Simulation summary

compound  space group  case  theory  result  observed
HoMn$_{2}$Ge$_{2}$  I4/mmm, #139  -  r2SCAN  energy above the hull (EAH) 0.0 meV per atom; total DOS at the Fermi energy 0.50 per eV per atom; bare Sommerfeld coefficient 5.90 mJ/(mol K²); ρ$_{calc}$ 7.81 g/cc; M$_{tot}$ (excl. 4f) 0.00 μB per formula unit  -
Ge$_{4}$Se$_{3}$S  P$\bar{1}$, #2  -  r2SCAN+rVV10  C$_{v}$(50 K) 74.4 J/(mol K); C$_{v}$(100 K) 137.6 J/(mol K); C$_{v}$(200 K) 179.2 J/(mol K); C$_{v}$(298 K) 189.6 J/(mol K); C$_{v}$(600 K) 196.8 J/(mol K); C$_{v}$(1000 K) 198.4 J/(mol K)  -
Ni3ZnSi5  C2/c  -  r2SCAN  energy above the hull (EAH) 0.0 meV per atom; crystal binding energy relative to isolated atoms 4.67 eV per atom; total DOS at the Fermi energy 0.22 per eV per atom; bare Sommerfeld coefficient 4.68 mJ/(mol K²); ρ$_{calc}$ 5.38 g/cc  -
Sn$_{3}$SeTe$_{2}$  P$\bar{3}$m1, #164  -  PBEsol  lowest optical phonon frequency at Γ (imaginary shown as negative) 32.84 cm-1; α$_{V}$/3 (300 K) 19.55 ppm/K; linear thermal expansion coefficient perpendicular to the c axis at 300 K 20.06 ppm/K; linear thermal expansivity along c at 300 K 18.53 ppm/K; average Grüneisen parameter at 300 K 2.138; isobaric heat capacity at 300 K 153.00 J/(mol K)  -
Rb2O2H2SeCl4  Cmc21  -  r2SCAN  C$_{v}$(50 K) 102 J/(mol K); C$_{v}$(100 K) 168 J/(mol K); C$_{v}$(200 K) 214 J/(mol K); C$_{v}$(298 K) 230 J/(mol K); C$_{v}$(600 K) 246 J/(mol K); C$_{v}$(1000 K) 254 J/(mol K)  -
Pd$_{3}$PtS$_{4}$  Fmmm, #69  -  PBEsol  α$_{V}$/3 (300 K) 3.557 ppm/K; average Grüneisen parameter at 300 K 0.606; isobaric heat capacity at 300 K 174.64 J/(mol K); absolute entropy at 298.15 K 224.72 J/(mol K)  -
Ca$_{5}$Si$_{3}$F  I4/mcm, #140  -  r2SCAN  energy above the hull (EAH) 6 meV per atom; crystal binding energy relative to isolated atoms 3.99 eV per atom; total DOS at the Fermi energy 0.34 per eV per atom; bare Sommerfeld coefficient 7.29 mJ/(mol K²); ρ$_{calc}$ 2.36 g/cc  -
scrutinyite (PbO$_{2}$)  -  -  r2SCAN  isobaric heat capacity at 300 K 61.8 J/(mol K); specific heat (300 K) 0.258 J/(g K)  heat capacity = 14.87 cal/(mol K) (α (columbite))
Ni$_{3}$In in which antimony replaces 1 of 6 indium atoms  -  -  r2SCAN  volume change on formation from the elements -14.0 %; formation energy relative to the pure elements -0.0692 eV/atom; energy above the convex hull of competing phases 0.045 eV/atom  -
Cr$_{3}$Fe$_{3}$N$_{2}$  P321, #150  (1+1) SL  PBEsol+DMFT  γ 61.208 mJ/(mol K²)  -
Fe$_{3}$RhSb$_{8}$  P2/m, #10  -  r2SCAN  energy above the hull (EAH) 85 meV per atom; crystal binding energy relative to isolated atoms 3.38 eV per atom; total DOS at the Fermi energy 0.28 per eV per atom; bare Sommerfeld coefficient 7.8 mJ/(mol K²); ρ$_{calc}$ 8.05 g/cc; E$_{form}$ (SOC) -0.060 eV per atom  -
PdGa3Sn  P21/m  -  r2SCAN  energy above the hull (EAH) 99 meV per atom; crystal binding energy relative to isolated atoms 3.35 eV per atom; total DOS at the Fermi energy 0.31 per eV per atom; bare Sommerfeld coefficient 3.65 mJ/(mol K²); ρ$_{calc}$ 7.76 g/cc; E$_{form}$ (SOC) -0.177 eV per atom  -
Sr$_{5}$Ir$_{2}$Ga$_{5}$  C2/m, #12  -  r2SCAN  energy above the hull (EAH) 109 meV per atom; crystal binding energy relative to isolated atoms 3.57 eV per atom; total DOS at the Fermi energy 0.70 per eV per atom; bare Sommerfeld coefficient 19.9 mJ/(mol K²); ρ$_{calc}$ 5.86 g/cc; E$_{form}$ (SOC) -0.443 eV per atom  -
Ca$_{2}$NiPd$_{3}$Sn$_{4}$  P$\bar{4}$m2, #115  -  r2SCAN  energy above the hull (EAH) 47 meV per atom; crystal binding energy relative to isolated atoms 4.02 eV per atom; total DOS at the Fermi energy 0.47 per eV per atom; bare Sommerfeld coefficient 11.1 mJ/(mol K²); ρ$_{calc}$ 7.12 g/cc; E$_{form}$ (SOC) -0.602 eV per atom  -
HfV5Mo6  Immm  -  r2SCAN  energy above the hull (EAH) 86 meV per atom; crystal binding energy relative to isolated atoms 5.35 eV per atom; total DOS at the Fermi energy 0.84 per eV per atom; bare Sommerfeld coefficient 23.6 mJ/(mol K²); ρ$_{calc}$ 9.37 g/cc; E$_{form}$ (SOC) -0.057 eV per atom  -
Co2C  P-31m  on the lattice of Co2N  PBEsol+DMFT  γ 10.185 mJ/(mol K²)  -
Mo$_{2}$IrZn  P4/mmm, #123  using the Fe$_{2}$IrZn cell parameters  PBEsol+DMFT  γ 7.492 mJ/(mol K²)  -
Co$_{3}$Ni  R$\bar{3}$m, #166  -  PBEsol+DMFT  γ 54.52 mJ/(mol K²)  -
Zr2MoSi6  C222  -  PBEsol+DMFT  γ 5.625 mJ/(mol K²)  -
BaZn(SeO3)2  P21/c  -  r2SCAN  C$_{v}$(50 K) 60 J/(mol K); C$_{v}$(100 K) 111 J/(mol K); C$_{v}$(200 K) 165 J/(mol K); C$_{v}$(298 K) 195 J/(mol K); C$_{v}$(600 K) 231 J/(mol K); C$_{v}$(1000 K) 242 J/(mol K)  -
Ni5InSi  P4/mmm  -  r2SCAN  energy above the hull (EAH) 109 meV per atom; crystal binding energy relative to isolated atoms 4.54 eV per atom; total DOS at the Fermi energy 0.70 per eV per atom; bare Sommerfeld coefficient 11.55 mJ/(mol K²); ρ$_{calc}$ 8.35 g/cc  -
Zr2FeZn  P4/mmm  -  PBEsol+DMFT  γ 15.932 mJ/(mol K²)  -
Ba$_{2}$YBiO$_{6}$  R$\bar{3}$, #148  -  r2SCAN  vibrational entropy S$_{vib}$ at T = 50 K 29 J/(mol K); vibrational entropy S$_{vib}$ at T = 100 K 88 J/(mol K); vibrational entropy S$_{vib}$ at T = 200 K 193 J/(mol K); vibrational entropy S$_{vib}$ at T = 298 K 272 J/(mol K); vibrational entropy S$_{vib}$ at T = 600 K 430 J/(mol K); vibrational entropy S$_{vib}$ at T = 1000 K 554 J/(mol K)  -
Ca$_{6}$Bi$_{2}$PS  P2$_{1}$/c, #14  -  r2SCAN+rVV10  energy above the hull (EAH) 95 meV per atom; crystal binding energy relative to isolated atoms 3.82 eV per atom; total DOS at the Fermi energy 0.27 per eV per atom; bare Sommerfeld coefficient 6.5 mJ/(mol K²); ρ$_{calc}$ 3.97 g/cc; E$_{form}$ (SOC) -1.306 eV per atom  -
Ti$_{3}$MoGa$_{2}$  Cmmm, #65  -  r2SCAN, harmonic, at constant volume  lattice specific heat at 298 K in the harmonic approximation (r2SCAN) 136.8 J/(mol K)  -
LaMg$_{4}$Co  Pmma, #51  -  r2SCAN  energy above the hull (EAH) 100 meV per atom; crystal binding energy relative to isolated atoms 2.59 eV per atom; total DOS at the Fermi energy 0.46 per eV per atom; bare Sommerfeld coefficient 6.42 mJ/(mol K²); ρ$_{calc}$ 3.60 g/cc  -
Rb$_{5}$(HF$_{2}$)F$_{4}$·2H$_{2}$O  Pccn, #56  -  r2SCAN  vibrational entropy S$_{vib}$ at T = 50 K 86 J/(mol K); vibrational entropy S$_{vib}$ at T = 100 K 216 J/(mol K); vibrational entropy S$_{vib}$ at T = 200 K 400 J/(mol K); vibrational entropy S$_{vib}$ at T = 298 K 522 J/(mol K); vibrational entropy S$_{vib}$ at T = 600 K 763 J/(mol K); vibrational entropy S$_{vib}$ at T = 1000 K 959 J/(mol K)  -
B31 NiSi  -  ε$_{biax}$ = +4.5% in the (001) plane  PBEsol+DMFT  γ 1.280 mJ/(mol K²)  unstrained NiSi (Pnma): Sommerfeld coefficient = 1.73 mJ/(mol K²)
Sc$_{6}$Ir$_{2}$Ga  Immm, #71  -  r2SCAN  energy above the hull (EAH) 57 meV per atom; crystal binding energy relative to isolated atoms 5.29 eV per atom; total DOS at the Fermi energy 0.92 per eV per atom; bare Sommerfeld coefficient 19.53 mJ/(mol K²); ρ$_{calc}$ 6.47 g/cc; E$_{form}$ (SOC) -0.704 eV per atom  -
HfNi$_{5}$P  P4/mmm, #123  -  r2SCAN  energy above the hull (EAH) 46 meV per atom; crystal binding energy relative to isolated atoms 5.21 eV per atom; total DOS at the Fermi energy 0.53 per eV per atom; bare Sommerfeld coefficient 8.75 mJ/(mol K²); ρ$_{calc}$ 9.74 g/cc; E$_{form}$ (SOC) -0.501 eV per atom  -
InAl$_{3}$Sb$_{4}$  P$\bar{4}$3m, #215  -  r2SCAN+rVV10  vibrational entropy S$_{vib}$ at T = 50 K 43.2 J/(mol K); vibrational entropy S$_{vib}$ at T = 100 K 107.2 J/(mol K); vibrational entropy S$_{vib}$ at T = 200 K 208.8 J/(mol K); vibrational entropy S$_{vib}$ at T = 298 K 280.0 J/(mol K); vibrational entropy S$_{vib}$ at T = 600 K 413.6 J/(mol K); vibrational entropy S$_{vib}$ at T = 1000 K 514.4 J/(mol K)  -
HfPdAu2  Pmmn  -  r2SCAN  energy above the hull (EAH) 0.0 meV per atom; crystal binding energy relative to isolated atoms 4.98 eV per atom; total DOS at the Fermi energy 0.39 per eV per atom; bare Sommerfeld coefficient 3.68 mJ/(mol K²); ρ$_{calc}$ 16.36 g/cc; E$_{form}$ (SOC) -0.672 eV per atom  -